Computed values

formula & space group & system & method & remark & net magnetic moment μ [Bohr magnetons per atom] & measured \\
\hline
Fe$_{2}$SiO$_{4}$ & R$\bar{3}$, rhombohedral & - & r2SCAN+U & - & 0.00 & - \\
HfNb$_{2}$C$_{2}$ & R3m, rhombohedral & - & DFT-r2SCAN & - & 0.00 & - \\
MoRu$_{3}$ & P$\bar{6}$m2, hexagonal & - & DFT-r2SCAN & - & 0.00 & - \\
Cs2Ni(NO3)4 & P-1 & - & r2SCAN+U & - & 0.11 & - \\
Fe2CoB2 & Immm & at 10 GPa & DFT-PBEsol & - & 0.71 & - \\
La$_{4}$FeSb$_{2}$Se$_{10}$ & Pbcm, orthorhombic & - & r2SCAN+rVV10 & - & 0.00 & - \\
Tl$_{3}$Ce$_{3}$SnS$_{8}$ & R$\bar{3}$m, rhombohedral & - & r2SCAN+rVV10 & - & 0.06 & - \\
Na$_{2}$CaCuF$_{6}$ & P2$_{1}$/c, monoclinic & - & r2SCAN+U & - & 0.10 & - \\
Li$_{2}$C$_{2}$ & Immm, orthorhombic & - & DFT-r2SCAN & - & 0.00 & - \\
Hf$_{3}$Rh & I$\bar{4}$2m, tetragonal & - & DFT-r2SCAN & - & 0.00 & - \\
SbAs$_{3}$Te$_{6}$ & P2$_{1}$/m, monoclinic & - & r2SCAN+rVV10 & - & 0.00 & - \\
LiCoMnO$_{4}$ & Imma, orthorhombic & - & r2SCAN+U & - & 0.00 & - \\
MnAu$_{3}$ & I4/mmm, tetragonal & - & optB86b-vdW & not the ground state & 1.07 & - \\
ScWAs$_{3}$ & Pmn2$_{1}$, orthorhombic & - & r2SCAN+rVV10 & - & 0.00 & - \\
(110)-oriented MnFe$_{3}$PtNi$_{3}$ surface & P4mm, tetragonal & 3.7 Å slab & WC & - & 1.99 & - \\
TaNb2N4 & P4/mmm & - & DFT-r2SCAN & - & 0.00 & - \\
MnFePtNi$_{3}$ & Pmmm, orthorhombic & 1/1 superlattice & DFT-r2SCAN & - & 1.50 & - \\
GdTaO$_{4}$ & P2/c, monoclinic & +2% biaxial strain in (001), no Poisson relaxation & DFT-PBEsol & - & 1.17 & unstrained GdTaO4 (C2/c): saturation moment per atom 1.147 μB (powder, saturating magnetisation at 2 K and 9 T) \\
Co$_{8}$Ni$_{3}$ & C2/m, monoclinic & - & DFT-r2SCAN & - & 1.52 & - \\
Ti$_{8}$Ga$_{5}$N$_{4}$ & P$\bar{6}$m2, hexagonal & - & DFT-r2SCAN & - & 0.00 & - \\
CuRuO$_{3}$F & P$\bar{1}$, triclinic & - & DFT-r2SCAN & - & 0.00 & - \\
Co$_{2}$Pt$_{7}$ & P$\bar{3}$1m, trigonal & - & DFT-PBEsol & - & 0.66 & - \\
Cs$_{2}$Te$_{2}$ & P6$_{3}$/mmc, hexagonal & - & DFT-r2SCAN & - & 0.00 & - \\
Li$_{2}$SnS$_{3}$ & C2/c, monoclinic & - & DFT-r2SCAN & - & 0.00 & - \\